DFT results

| crystal | symmetry | functional | result | expt. |
|---|---|---|---|---|
| intermetallic Rh3Pt12Zn | P4/mmm | r2SCAN meta-GGA | μ_0M_s 0.26 T; spin polarization P at the Fermi energy 0.0 % | - |
| intermetallic FeNi3 | Pnma | r2SCAN meta-GGA | μ_0M_s 1.36 T; spin polarization P at the Fermi energy -62 % | FeNi3 (Cu3Au (L1_2) type, ordered, Pm-3m): saturation magnetisation 1.265 T (298 K) |
| intermetallic TiNbCu | P21/m | r2SCAN meta-GGA | μ_0M_s 0.12 T; spin polarization P at the Fermi energy 12 % | - |
| orthorhombic GdF3 | - | r2SCAN meta-GGA | μ_0M_s 1.62 T | saturation moment per atom 1.75 μB (powder, 2 K, VSM magnetometry) |